{"compound": "Y₂TaRu₅B₂", "space_group": "P4/mbm, no. 127", "method": "r²SCAN", "equilibrium crystal shape (ECS) elongation": 1, "ECS flatness": 1, "Wulff area fraction of the main facet family [%]": 24, "average surface energy γ_avg of the Wulff particle [J m-2]": 2.325, "5 nm particle formation energy [eV/atom]": -0.279, "sphericity of the Wulff shape": 0.96}
{"compound": "Mn4FeAl5", "space_group": "P4/mmm", "method": "r²SCAN", "remark": "metallic, and in good metals electrons carry most of the heat", "B/G": 1.43, "v_l [km s⁻¹]": 6.37, "shear wave velocity [km s⁻¹]": 3.83, "average acoustic velocity [km s⁻¹]": 4.24, "Debye temperature [K]": 528, "theoretical minimum κ_L [W/m·K]": 1.4}
{"compound": "wurtzite-stannite Cu₂MgSiSe₄", "system": "neutral V_Mg center, Mg-rich", "method": "r²SCAN", "unrelaxed defect formation energy [eV]": 3.26, "change in total magnetization [Bohr magnetons]": 0.0}
{"compound": "Ce₂Ni₃ZnSi₄", "space_group": "P-4m2, no. 115", "method": "r²SCAN", "mean Bader charge on cerium atoms [e]": 1.51, "mean Bader charge on nickel atoms [e]": -0.74, "mean Bader charge on zinc atoms [e]": -0.03, "mean Bader charge on silicon atoms [e]": -0.20}
{"compound": "La₃MgO", "space_group": "Pm-3m, no. 221", "method": "r2SCAN+rVV10", "unscreened plasma energy of the conduction electrons [eV]": 4.47, "position of the lowest plasmon resonance [eV]": 5.61, "localised surface plasmon Q factor (−ε_1/ε_2) for 633 nm light": 0.60, "solar absorptivity of the opaque material [%]": 37, "T_lum (film thickness 10 nm) [%]": 28, "average interband ε₂ between 800 and 2500 nm": 25}
{"compound": "CsOsF₆", "space_group": "R-3m, no. 166", "method": "RS-DDH", "maximum site-projected spin moment [Bohr magnetons]": 2.418}
{"compound": "MoPd₂Zn", "space_group": "P4/mmm, no. 123", "method": "r²SCAN", "ρλ along the worst axis [×10⁻¹⁶ Ω m²]": 24.8}
{"compound": "Y₂Sc₄C₃S₃", "space_group": "C2/c, no. 15", "method": "r2SCAN shifted to the HSE06 gap", "calculated absorption threshold measured from the band-gap energy [eV]": 0.60, "threshold energy for direct absorption of 10 per micrometer [eV]": 1.35, "α_direct at λ = 589 nm [per μm]": 18, "ideal solar cell efficiency for a 0.5 μm thick absorber with direct absorption only [%]": 10.3}
{"compound": "Hf₂TiVTe₂", "space_group": "P4mm, no. 99", "method": "r2SCAN+D4", "modulus of rigidity [GPa]": 35, "Young's modulus E [GPa]": 86}
{"compound": "Ge₂WF₈", "space_group": "P-1, no. 2", "method": "r2SCAN+U+rVV10", "remark": "without LO-TO splitting", "highest optical phonon frequency at Γ [cm⁻¹]": 636}
{"compound": "Lu₃AlO₆", "space_group": "Ia-3, no. 206", "method": "r2SCAN with the gap of HSE06, with independent particles", "largest principal refractive index in the long-wavelength limit": 1.92, "single-oscillator energy E_0 [eV]": 10.7}
{"compound": "Ag₃SbSe₂S₂", "space_group": "C2, no. 5", "system": "Niᵢ center", "method": "r2SCAN+rVV10, against HSE06's band edges", "donor level below the CBM [eV]": 0.26, "min(E_T − E_V, E_C − E_T) for the deepest defect level [eV]": 0.44}
{"compound": "BaAlNbO₅", "space_group": "C2/c, no. 15", "system": "V_Al center", "method": "r2SCAN with HSE06 band edges", "transition level ε(3+/2+) measured from the VBM [eV]": 1.34, "transition level ε(3+/2+) measured down from the CBM [eV]": 3.14}
{"compound": "CuAlO₂", "space_group": "C2, no. 5", "method": "r²SCAN", "calculated smallest valence-to-conduction band gap at the same k-point [eV]": 0.728}
{"compound": "SnMo6S8", "space_group": "R-3", "method": "r²SCAN", "d_NN(Mo–S) [angstrom]": 2.40, "d_NN(Sn–S) [angstrom]": 2.76}
{"compound": "rock-salt NaBr", "space_group": "Fm-3m", "method": "r2SCAN0", "V/N [Å³ per atom]": 26.2, "measured": "volume = 26.64 Å³/atom (diffraction)"}
{"compound": "Gd2Ge2O7", "space_group": "P1", "method": "r²SCAN", "remark": "without LO-TO splitting", "highest optical phonon frequency at Γ [cm⁻¹]": 843}
{"compound": "YAu", "space_group": "Pnma, no. 62", "method": "r²SCAN", "unscreened plasma energy of the conduction electrons [eV]": 3.13, "smallest principal value of unscreened ħω_p [eV]": 2.79, "position of the lowest plasmon resonance [eV]": 12.24, "localised surface plasmon Q factor (−ε_1/ε_2) for 633 nm light": 0.41, "solar absorptivity of the opaque material [%]": 41, "T_lum (film thickness 10 nm) [%]": 37}
{"compound": "Ba₂CrNbSO₅", "space_group": "I4mm, no. 107", "method": "GGA-PBEsol", "remark": "not the ground state; without LO-TO splitting", "highest optical phonon frequency at Γ [cm⁻¹]": 672}
{"compound": "AgCrS₂", "space_group": "R3m, no. 160", "method": "r2SCAN with spin–orbit coupling", "MAE per unit volume [MJ/m³]": -0.33, "E_MCA [meV per magnetic atom]": -0.15}
{"compound": "half-Heusler ScNiSb", "space_group": "F-43m, no. 216", "method": "HSE", "magnetic moment per atom [μB/atom]": 0.00}
{"compound": "cubic perovskite SrSiO₃", "method": "Boltzmann equation in r2SCAN", "wave-like tunneling fraction of the lattice thermal conductivity at room temperature from the Boltzmann transport equation with r2SCAN [%]": 3.07, "ratio of κ_L in the most conductive direction to that in the least conductive at room temperature (Boltzmann transport, r²SCAN)": 1.00, "lattice thermal conductivity along the least conductive direction at room temperature (BTE, r2SCAN) [W/m·K]": 17.06, "mean relative phonon linewidth at room temperature (r2SCAN) [%]": 2.0, "isotropic average of the lattice thermal conductivity at room temperature at the r2SCAN level [W/m·K]": 17.06}
{"compound": "BaPt₂O₄", "space_group": "I4₁/a, no. 88", "method": "r²SCAN", "real part of the dielectric constant at a wavelength of 633 nm": 1.3, "ε″(633 nm)": 0.71}
{"compound": "Ruddlesden–Popper BaLa₂In₂O₇", "system": "neutral V_In center, In-rich", "method": "r²SCAN", "E_form [eV]": 8.09}